{"formula": "tetragonal Ni₃Si", "sg": "I4/mmm", "xc": "r2SCAN", "magnetization [T]": 0.16, "spin polarization at EF [%]": -58}
{"formula": "monoclinic Au₂Zn₂Al", "sg": "P2/c", "case": "neutral Al on the Zn site (Al(Zn)) (12-fold site), 30-atom simulation cell, with respect to the elemental phases", "xc": "PBEsol", "formation energy [eV]": -0.44}
{"formula": "tetragonal MgCdZn₂Te₄", "sg": "P4̄2m", "xc": "r²SCAN+D4", "mean electronic dielectric constant ε∞": 6.945, "directionally averaged long-wavelength refractive index": 2.635}
{"formula": "ScZnAl", "sg": "P-6m2", "xc": "r2SCAN", "number of 3d electrons per scandium atom in filled states": 2.1, "normalized first moment of the occupied Sc 3d projected density of states about EF [eV]": -1.59, "number of 3d electrons per zinc atom in filled states": 9.9, "normalized first moment of the occupied Zn 3d projected density of states about EF [eV]": -7.48, "number of 3p electrons per aluminum atom in filled states": 2.9, "normalized first moment of the occupied Al 3p projected density of states about EF [eV]": -2.64}
{"formula": "orthorhombic Ca₂GaBiSb", "sg": "Pmmn", "xc": "r²SCAN+rVV10", "volume [Å3/atom]": 28.5}
{"formula": "monoclinic SrSn₃S₄", "sg": "Pm", "xc": "a model fitted to full electron-phonon transport (PBEsol, on bands fitted to HSE06's, with spin-orbit coupling)", "p-type PF_max (averaged over directions, model fitted to full electron-phonon matrix elements) [μW/(cm K²)]": 7.8}
{"formula": "tetragonal RaZnAm₂O₅", "sg": "I4/mcm", "xc": "r2SCAN", "number of 3d electrons per zinc atom in filled states": 9.9, "occupied Zn 3d band center relative to the valence band maximum [eV]": -6.71, "number of 6d electrons per americium atom in filled states": 1.2, "occupied Am 6d band center relative to the valence band maximum [eV]": -4.20, "number of 5f electrons per americium atom in filled states": 6.2, "occupied Am 5f band center relative to the valence band maximum [eV]": -0.92}
{"formula": "L12 MnPt3", "sg": "Pm-3m", "case": "Co substituting for Mn, 25% Co", "xc": "PBEsol", "density of states within about 0.4 eV of the Fermi energy [states/eV per atom]": 1.001, "spin polarisation near the Fermi level [%]": -4.08, "net spin magnetisation per cell [Bohr magnetons]": 15.47, "highest spin magnetic moment among all atomic sites [Bohr magnetons]": 3.762}
{"formula": "orthorhombic Cd₂ZnSe₂S", "sg": "Cmc2₁", "case": "N substitutional on S (N(S))", "xc": "HSE06", "remark": "further charges may be stable", "acceptor ionization energy (0/-) [eV]": 0.26, "transition level ε(0/-) measured down from the CBM [eV]": 1.77}
{"formula": "rhombohedral Li₄NdTm₃Se₈", "sg": "R3̄m", "xc": "r2SCAN", "energy above the hull (EAH) [meV per atom]": 7, "crystallographic density Dx [g/cm³]": 5.90}
{"formula": "trigonal K₂Na₄Ba₃O₆", "sg": "P3̄m1", "xc": "r²SCAN+rVV10", "modulus of rigidity (G) [GPa]": 28, "Young modulus [GPa]": 70}
{"formula": "monoclinic Sc₂Te₃", "sg": "P2₁/m", "xc": "r²SCAN+rVV10", "remark": "without LO-TO splitting", "highest Γ-point phonon frequency [cm^-1]": 271}
{"formula": "orthorhombic BaCoSi₂", "sg": "Pmmn", "xc": "r2SCAN", "average Ba Bader charge [e]": 1.11, "average Co Bader charge [e]": -0.82, "average Si Bader charge [e]": -0.14}
{"formula": "monoclinic Th₂NpN₅", "sg": "C2/c", "xc": "r2SCAN", "main component Vzz of the EFG tensor at Th [×10²¹ V/m²]": 44.2, "quadrupole asymmetry parameter for thorium": 0.52, "modulus of the thorium nuclear quadrupole coupling e²Qq/h [MHz]": 3327, "maximum thorium nuclear quadrupole resonance (NQR) frequency [MHz]": 953}
{"formula": "rhombohedral Ca₄MgSe₅", "sg": "R3̄m", "xc": "r²SCAN+rVV10", "constant-volume specific heat (Cv, 298 K) [J/g·K]": 0.408}
{"formula": "alpha′-Ga₂S₃", "sg": "Cc", "xc": "rev-vdW-DF2", "volume [Å3/atom]": 21.8, "measured": "volume 21.34 Å³/atom (294 K, diffraction)"}
{"formula": "tetragonal Cu₆NbVTe₈", "sg": "P4̄2m", "case": "F substitutional on Te (F(Te)), Wyckoff position 4n (0.25, 0.25, 0.37)", "xc": "r²SCAN+rVV10 with HSE06 band edges", "zero-phonon line energy E_ZPL for capture of an electron by the defect with charge +1 [eV]": 0.95, "dFC (electron capture, initial charge state +1) [eV]": 0.09, "mean phonon energy Eph for capture of an electron by the +1 charge state [meV]": 32, "S (Huang–Rhys, lower bound) for e⁻ capture at q = +1": 2.8, "classical barrier for electron capture by multiphonon emission at a center of charge +1 [eV]": 2.03, "PL peak position for radiative electron capture by the +1 charge state [eV]": 0.86}
{"formula": "C17H13ClFNO3", "sg": "P-1", "xc": "r²SCAN+rVV10 shifted to the HSE06 gap", "principal refractive index at 589 nm (30° from a)": 1.62, "n(589 nm) at 39° from c": 1.84, "RI at 589 nm (vibration direction 9° from b)": 1.90}
{"formula": "tetragonal Ag₂CdGeTe₄", "sg": "I4̄", "xc": "r²SCAN + spin-orbit coupling", "remark": "The undoped crystal's own electrons and holes change the coefficient by 10 μV/K or more up to 10¹⁸ per cm³ at 300 K, up to 10¹⁹ at 600 K and up to 10²⁰ at 900 K, and the second set's often at heavier doping and lower temperature too. Those values, of which some even have their sign reversed, hang on the gap, and on giving electrons and holes the same relaxation time. r2SCAN usually makes a gap too narrow. HSE06 gives these bands a gap of 0.61 eV", "intrinsic electrical conductivity in the a direction divided by the relaxation time at 300 K [×10¹⁸ per Ω m s]": 0.020, "intrinsic electrical conductivity in the a direction divided by the relaxation time at 600 K [×10¹⁸ per Ω m s]": 0.31, "intrinsic electrical conductivity in the a direction divided by the relaxation time at 900 K [×10¹⁸ per Ω m s]": 1.2, "σc/τ (undoped, 300 K) [×10¹⁸ per Ω m s]": 0.023, "σc/τ (undoped, 600 K) [×10¹⁸ per Ω m s]": 0.32, "σc/τ (undoped, 900 K) [×10¹⁸ per Ω m s]": 1.1}
{"formula": "β-PtO2", "sg": "Pnnm", "xc": "r2SCAN", "average Pt Bader charge [e]": 1.70, "average O Bader charge [e]": -0.85}
{"formula": "tetragonal LaYO₂Br₂", "sg": "P4mm", "xc": "r²SCAN+rVV10", "energy above the hull (EAH) [meV per atom]": 28, "cohesive energy (E_coh) [eV atom⁻¹]": 6.15, "crystallographic density Dx [g/cm³]": 5.60}
{"formula": "monoclinic Ca₂Ta₂VO₈", "sg": "C2/c", "xc": "r²SCAN+U", "incompressibility [GPa]": 129}
{"formula": "tetragonal Nb₂CrFe", "sg": "P4/mmm", "xc": "r2SCAN", "local magnetic moment on Nb [Bohr magnetons]": -0.38, "local magnetic moment on Cr [Bohr magnetons]": 0.56, "local magnetic moment on Fe [Bohr magnetons]": 1.90}
{"formula": "tetragonal SrCuAl₃", "sg": "I4mm", "xc": "r2SCAN", "absorption cross section per unit volume of a small sphere in water from 400 to 700 nm [μm²/μm³]": 15, "absorption cross section per unit volume of a small sphere in water from 700 to 1350 nm [μm²/μm³]": 6.9}
{"formula": "YS2", "sg": "P21/c", "case": "at 600 K", "xc": "r2SCAN", "lattice heat conductivity [W/m·K]": 1.5, "κ_lat without phonon-isotope scattering [W/m·K]": 1.5, "polycrystalline lattice thermal conductivity (100 nm grain size) [W/m·K]": 1.4, "lattice thermal diffusivity (D_lat) [mm²/s]": 0.77, "CV per unit volume [MJ/(m³ K)]": 2.00, "anharmonic phonon line width in % of frequency (heat-capacity-weighted average)": 4.5}
{"formula": "monoclinic C₈H₁₀I₂", "sg": "C2/c", "xc": "r²SCAN+rVV10", "energy above the hull (EAH) [meV per atom]": 180, "cohesive energy (E_coh) [eV atom⁻¹]": 4.38, "crystallographic density Dx [g/cm³]": 2.46, "formation energy with SOC [eV atom⁻¹]": 0.021}
{"formula": "orthorhombic Rb₂CdZn₄As₄", "sg": "Cmcm", "case": "temperature: 300", "xc": "r2SCAN", "r2SCAN-BTE phonon thermal conductivity at 300 K, maximised over all directions [W/m·K]": 1.47, "isotropic average of the lattice thermal conductivity tensor at 300 K without isotopic disorder (phonon Boltzmann equation, r2SCAN meta-GGA) [W/m·K]": 1.31, "Γ_4ph/Γ_total of heat-carrying phonons at 300 K (r2SCAN, BTE) [%]": 7.4, "phonon mean-free-path at a normalised accumulated thermal conductivity of 0.5 at 300 K (Peierls–Boltzmann equation, r²SCAN) [nm]": 26.2, "lattice thermal conductivity κa at 300 K from r2SCAN BTE calculations [W/m·K]": 1.39, "lattice thermal conductivity along the b axis at 300 K (BTE, r2SCAN) [W/m·K]": 1.05}
{"formula": "Ag2SnGeS4", "sg": "Pmn21", "case": "Ag on Sn's site, in the growth that favours it most", "xc": "r²SCAN with HSE06 band edges", "ΔHf (EF = E_VBM + Eg/2) [eV]": 0.06}
{"formula": "monoclinic VB₃", "sg": "C2/m", "xc": "r2SCAN", "single-crystal elastic constant C11 [GPa]": 684, "single-crystal elastic constant C12 [GPa]": 99.3, "single-crystal elastic constant C13 [GPa]": 169, "single-crystal elastic constant C22 [GPa]": 581, "single-crystal elastic constant C23 [GPa]": 119, "single-crystal elastic constant C33 [GPa]": 481}
{"formula": "AgCd2InS4", "sg": "I-42m", "case": "-3% biaxial strain in the (001) plane", "xc": "r2SCAN", "minimum optical phonon frequency ω_min at the Γ point (imaginary modes negative) [cm^-1]": 38.98}
{"formula": "orthorhombic BaCu₂SnTe₄", "sg": "Ama2", "case": "temperature: 300, bands: hse06, carriers: holes, doping: 19", "xc": "strained cells' levels (r²SCAN, without spin-orbit coupling)", "deformation potential E_def of the valence band [eV]": 1.4}
{"formula": "tetragonal La₂MgCo₂", "sg": "P4/mbm", "xc": "r2SCAN", "Fermi-level DOS projected onto La 5d orbitals (per eV per La atom)": 0.56, "Fermi-level DOS projected onto La 4f orbitals (per eV per La atom)": 0.070, "Fermi-level DOS projected onto Co 3d orbitals (per eV per Co atom)": 0.53}